Task: estimate the PBEsol result for orthorhombic PtFeCo6 [#65].
Answer: average volume per atom 11.2 A^3/atom

Q: What does PBEsol+DMFT give for the Mo_Ti defect in 1T-titanium disulphide (1 in 9)?
A: The largest lasting magnetic moment of any d shell in the paramagnetic regime is 1.214 μB and the maximum instantaneous local moment of a d shell is 2.065 μB.

Task: estimate the r²SCAN result for tetragonal BeZnSe2 [#115] (+1% uniaxial strain along [001]).
Answer: unit cell dimension a 3.802 Å, lattice parameter c 5.521 Å, mass density 4.833 g cm⁻³, average nearest-neighbor distance 2.312 Å, smallest first-neighbour distance of zinc 2.433 Å and longest Zn bond length in the first coordination shell 2.433 Å

Q: What does r²SCAN give for monoclinic FeTi6SbO16 [#12]?
A: The total magnetic moment per atom is 0.00 μ_B/atom.

Task: estimate the r2SCAN+rVV10 result for monoclinic Na2UNp2Se6 [#12].
Answer: spontaneous magnetization 0.37 T

Q: What does r²SCAN give for rhombohedral NbVO2 [#166]?
A: The elastic shear modulus is 131 GPa and the Young's modulus is 329 GPa.

Q: What does r2SCAN+rVV10 with HSE06 band edges give for trigonal CaMg2N2(10-11) on a tetragonal K2PdCl4(001) substrate?
A: The valence band offset of CaMg2N2 with respect to K2PdCl4 is 2.04 eV and the conduction band offset of CaMg2N2 with respect to K2PdCl4 is 2.30 eV.

Q: What does r2SCAN+rVV10 give for trigonal CsTlRe2O8 [#164]?
A: The electron band mass is 2.60 m_e.

Q: What does r2SCAN+rVV10 give for Im-3m Mo(110) on P63mc AlN(10-10), fit 2?
A: The minimum interfacial distance is 2.10 Å and the interface dipole potential step ΔV is 0.978 eV.

Q: What does r2SCAN+rVV10 give for monoclinic AgSn2BrCl4 [#12]?
A: The electron mass parallel to the b-axis is 0.43 m_e, the effective mass mn* for electrons 6° away from the c axis is 0.51 m_e and the electron mass in a direction 6° away from the perpendicular to the b–c plane is 1.3 m_e.

Task: estimate the r2SCAN+rVV10 with HSE06 band edges result for rhombohedral MgAl2Se4(0001) on a cubic CdTe(110) substrate.
Answer: valence band offset of MgAl2Se4 with respect to CdTe 0.04 eV and conduction band offset of MgAl2Se4 with respect to CdTe 0.70 eV

Q: What does r2SCAN with HSE06 band edges give for a vanadium atom occupying a Zn lattice site in clinopyroxene CaZnGe2O6 [#15] (remark: further charges may be stable)?
A: The FWHM at room temperature of the luminescence from electron capture by a centre of charge +2 is 0.66 eV.

Q: What does PBEsol give for hexagonal Sn2ZnN [#194] (on the lattice of Ti2ZnN)?
A: The electronic density of states near the Fermi level (within about 0.2 eV) is 0.320 states/eV per atom.

Task: estimate the r2SCAN with HSE06 band edges result for a-Si3N2O3/Si(001) (remark: this method missed its lab check).
Answer: hole barrier height 2.57 eV and IPE barrier Φe 3.01 eV

Q: What does r2SCAN+rVV10 give for Rb2LiNp2S6 [C2/m]?
A: The average volume per atom is 28.4 A^3/atom.

Q: What does r2SCAN+rVV10 give for a randomly mixed alloy of AgInxAl1−xTe2 (x = 0.5) [#122]?
A: The mean first-shell distance R for In–Te pairs is 2.80 Å and the mean first-shell distance R for Al–Te pairs is 2.63 Å.

As measured, Pb2VO(PO4)2 (P21/c) has a volume of 13.64 Å³/atom (293 K, diffraction).
Task: estimate the r2SCAN+U result for Pb2VO(PO4)2 [P21/c].
Answer: average volume per atom 13.8 A^3/atom

Q: What does r2SCAN + SOC give for rhombohedral RaSrI4 [#166]?
A: The r2SCAN Eg w/ SOC is 3.80 eV.

Q: What does r²SCAN give for orthorhombic ordered Hg0.5Zn0.5Se [#31]?
A: The one-dimensional root-mean-square displacement of zinc at 0 K is 5.0 pm, the one-dimensional root-mean-square displacement of zinc at room temperature is 13.0 pm, the one-dimensional root-mean-square displacement of selenium at 0 K is 4.5 pm, the one-dimensional root-mean-square displacement of selenium at room temperature is 12.9 pm, the one-dimensional root-mean-square displacement of mercury at 0 K is 4.9 pm and the one-dimensional root-mean-square displacement of mercury at room temperature is 19.4 pm.

Q: What does r2SCAN+rVV10 give for trigonal SiPF [#156]?
A: The E_exfol is 12.3 meV Å⁻², the E_exfoliation is 44 meV/atom, the vacuum level shift ΔE_vac across the layer is 1.02 eV and the monolayer thickness t (top to bottom atomic plane) is 2.54 Å.

Q: What does r²SCAN give for tetragonal MgPt5Bi [#123]?
A: The unscreened Drude plasma frequency ħω_p is 4.47 eV, the plasmonic FOM (−Re ε/Im ε) at 633 nm is 0.29, the solar absorptivity of the opaque material is 33 %, the VLT (10 nm film) is 15 %, the spectral width of the hyperbolic regime is 0.00 eV and the ⟨ε2^inter⟩ (800–2500 nm) is 53.

Q: What does r2SCAN+rVV10 give for triclinic C18H26N2O14S2 [#2]?
A: The Bader volume averaged over C sites is 9.0 Å^3, the Bader volume averaged over H sites is 4.1 Å^3, the Bader volume averaged over O sites is 17.4 Å^3, the Bader volume averaged over N sites is 10.5 Å^3 and the Bader volume averaged over S sites is 5.2 Å^3.

Task: estimate the HSE06 result for the Cu_Ba defect in tetragonal barium metatitanate (remark: By its imaginary polar vibration the perfect crystal would distort at 0 K, and these numbers are for the undistorted form).
Answer: charge-state transition level (+/0) referenced to the VBM 0.99 eV, charge-state transition level (+/0) under the CBM 2.36 eV, charge-state transition level (0/-) referenced to the VBM 2.67 eV and charge-state transition level (0/-) under the CBM 0.68 eV

Q: What does r²SCAN give for the (010) surface of CaB3O5(OH) [Pna21] (ending in OH over O, from the bulk band edges)?
A: The E_vac − E_VBM is 7.34 eV.

Task: estimate the r²SCAN result for trigonal ordered In0.5Ga0.25Al0.25P [#156] (at 2 GPa).
Answer: wavenumber of the lowest-lying optical phonon at the Brillouin zone centre (negative if imaginary) 47.18 1/cm

Task: estimate the r²SCAN result for HfFeSn [Cmcm].
Answer: size of the spin moment per hafnium atom with spin-orbit interaction included 0.29 μB and size of the spin moment per iron atom with spin-orbit interaction included 2.27 μB

Q: What does r2SCAN+U+rVV10 give for orthorhombic NaFeBr3 [#40]?
A: The average volume per atom is 30.1 A^3/atom.

Q: What does r2SCAN+rVV10 with HSE06 band edges give for rock-salt NiO(100) on a tetragonal InPS4(100) substrate?
A: The valence band offset of NiO with respect to InPS4 is 1.53 eV and the conduction band offset of NiO with respect to InPS4 is 2.69 eV.

Task: estimate the r²SCAN result for monoclinic CaPt2Ge2 [#12].
Answer: average Bader charge of Ca 1.45 e, average Bader charge of Pt -0.94 e and average Bader charge of Ge 0.22 e

Task: estimate the r2SCAN + SOC result for electrons in KTmS2 [R-3m].
Answer: (PF/τ)_max (300 K) 13 ×10¹⁰ W/(m K² s), (PF/τ)_max (600 K) 35 ×10¹⁰ W/(m K² s) and (PF/τ)_max (900 K) 63 ×10¹⁰ W/(m K² s)

Q: What does r²SCAN give for monoclinic SrAgCrSe3 [#11]?
A: The bulk modulus is 54 GPa.

Task: estimate the r2SCAN+U+rVV10 result for monoclinic Cs2NaCu2Cl6 [#12].
Answer: dNN(Cu–Cl) 2.19 Å, dNN(Na–Cl) 2.71 Å and dNN(Cs–Cl) 3.50 Å